DFT results

We ran optB86b-vdW on half-Heusler SnPdHf (F-43m, #216) and found that its ΔEf is -0.71 eV atom⁻¹.

When trigonal MgGeSe2 (P-3m1, #164) is calculated with DFT (r2SCAN), the quadrupole asymmetry parameter for selenium is 0.00.

We ran hybrid DFT (HSE06) on NaAgAlF6 (P42nm) and found that its highest Ag on-site moment magnitude within atom-centered spheres is 0.67 Bohr magnetons.

When Ba4PbMo5O10F20 (P1) is calculated with DFT (r2SCAN), the self-trapping energy for holes is 1.26 eV and the single-particle level of the hole polaron measured from the VBM is 3.14 eV.

When rhombohedral Al4Ga3As7 (R3m, #160) is calculated with HISS+SOC, the theoretical energy band gap is 2.11 eV.

Measurements on VInO4 (CrVO4-type, Cmcm) find a bulk modulus of 69 GPa. When VInO4-I is calculated with r2SCAN+rVV10, the incompressibility is 133 GPa.

When KBS2O8 (P4/ncc) (at 600 K) is calculated with DFT (r2SCAN), the phonon thermal conductivity in the a direction inside one 100 nm grain is 0.71 W m⁻¹ K⁻¹ and the κL ∥ b (within one 100 nm grain) is 0.71 W m⁻¹ K⁻¹.

We ran DFT (r2SCAN) on orthorhombic Sn6NiSr2 (Amm2, #38) and found that its principal component of the electric field gradient at the nickel site is -3.64 ×10²¹ V/m², its quadrupole asymmetry parameter for nickel is 0.33, its Ni quadrupolar coupling constant CQ (absolute value) is 14.3 MHz and its highest Ni NQR frequency is 7.26 MHz.

When tetragonal Al4Ti2Zr (I4/mmm, #139) is calculated with DFT (r2SCAN), the ε″ (interband, 3 eV) is 11 and the ε″ (interband, 5 eV) is 12.

When tetragonal IrCaGeSi2 (I4mm, #107) is calculated with DFT (r2SCAN), the Ge quadrupolar coupling constant CQ (absolute value) is 45.5 MHz, the highest Ge NQR frequency is 7.59 MHz and the principal component of the electric field gradient at the silicon site is 6.47 ×10²¹ V/m².

We ran DFT (r2SCAN) on monoclinic NaGdN4H8 (C2/c, #15) and found that its atomic volume is 9.9 A^3/atom.

When cubic SnPd2Cu (Fm-3m, #225) is calculated with r2SCAN-L, the ΔEf is -0.35 eV atom⁻¹.

We ran r2SCAN with HSE06 band edges on H at an interstitial site (H(i)) in geikielite (TiMgO3) and found that its ZPL energy for hole capture by the 0 charge state is 4.14 eV, its Franck-Condon shift dFC for capture of a hole by a center of charge 0 is 0.98 eV, its ⟨ħω⟩ (h⁺ capture, initial q = 0) is 75 meV, its lower bound on the electron–phonon coupling strength (Huang–Rhys S) for hole capture at defect charge 0 is 13.1, its classical nonradiative hole-trapping barrier (defect charge 0 before capture) is 2.52 eV and its emission peak energy for radiative hole capture in charge state 0 is 3.15 eV.

When orthorhombic Zn8PtIr2 (Cmmm, #65) is calculated with DFT (r2SCAN), the reflectivity at 450 nm is 52 %, the reflectivity at 550 nm is 59 %, the reflectivity at 633 nm is 63 % and the reflectivity at 650 nm is 64 %.

When monoclinic Yb2Te4O11 (C2/c, #15) is calculated with DFT (r2SCAN), the DOS effective mass md* of the conduction band is 26 m_e, the Nc at 300 K is 3.3e+21 cm⁻³, the separation between the lowest conduction band and the next one of the same spin is 0.00 eV, the exchange splitting between the conduction band minima of the two spin channels is 3.18 eV, the hole effective mass is 3.1 m_e and the DOS effective mass m*_DOS (holes) is 2.3 m_e.

We ran r2SCAN+rVV10 on glassy Zn0.74Ga0.26O1.13 (remark: a learned potential made the glass) and found that its vibrational specific heat (harmonic, T = 100 K) is 0.234 J g⁻¹ K⁻¹, its vibrational specific heat (harmonic, T = 150 K) is 0.330 J g⁻¹ K⁻¹, its vibrational specific heat (harmonic, T = 200 K) is 0.403 J g⁻¹ K⁻¹, its vibrational specific heat (harmonic, T = 250 K) is 0.457 J g⁻¹ K⁻¹, its vibrational specific heat (harmonic, T = 300 K) is 0.495 J g⁻¹ K⁻¹ and its vibrational specific heat (harmonic, T = 400 K) is 0.543 J g⁻¹ K⁻¹.

When Ba2Ca2Zn2AsPBi2 (Cm) is calculated with MACE-MPA-0+D3(BJ) (machine-learned potential), the incompressibility is 44 GPa.

When a (1 1 0)-oriented tetragonal InPtY2 surface (P4/mmm, #123) (d_slab = 12.5 Å) is calculated with optB88-vdW, the near-Fermi-level density of states (DOS, window half-width ≈ 0.2 eV) is 0.737 states/eV per atom.

Experiment gives unstrained SnMnTl2Te4 (I-42m) a volume of 31.72 Å³/atom (175 K, diffraction). When tetragonal SnMnTl2Te4 (I-42m, #121) (under biaxial strain of +2% in the (001) plane) is calculated with DFT (r2SCAN), the atomic volume is 34.3 A^3/atom.

When tetragonal Fe2LaSr2O7 (I4/mmm, #139) is calculated with r2SCAN+U, the La quadrupolar coupling constant CQ (absolute value) is 1.37 MHz, the highest La NQR frequency is 0.293 MHz, the principal component of the electric field gradient at the iron site is -0.90 ×10²¹ V/m² and the quadrupole asymmetry parameter for iron is 0.00.

In experiments on Co2TiGa (Fm-3m), the formation enthalpy is -0.5617 eV/atom (powder, 298 K, high-temperature direct synthesis calorimetry). When Co2TiGa (Fm-3m) is calculated with HSEsol, the ΔEf is -0.57 eV atom⁻¹.

We ran DFT (r2SCAN) on tetragonal Ni14NbTi (P4/mmm, #123) and found that its principal component of the electric field gradient at the titanium site is -0.39 ×10²¹ V/m², its quadrupole asymmetry parameter for titanium is 0.00, its Ti quadrupolar coupling constant CQ (absolute value) is 2.30 MHz, its highest Ti NQR frequency is 0.494 MHz, its principal component of the electric field gradient at the niobium site is -0.63 ×10²¹ V/m² and its quadrupole asymmetry parameter for niobium is 0.00.

We ran DFT (r2SCAN) on triclinic TaGa2Ca2N5 (P1, #1) (spin polarisation off) and found that its atomic volume is 12.2 A^3/atom.

We ran r2SCAN+rVV10 shifted to the HSE06 gap on rhombohedral Li2CdC2O6 (R-3, #148) and found that its direct absorption edge (α = 1 μm⁻¹) is 6.22 eV, its theoretical onset energy in excess of the band gap Eg is 1.01 eV, its direct absorption edge (α = 10 μm⁻¹) is 6.79 eV, its direct-transition absorption coefficient α(589 nm) is 0.00 per μm and its theoretical maximum power conversion efficiency of a 0.5 μm thick solar cell from direct absorption is 0.0 %.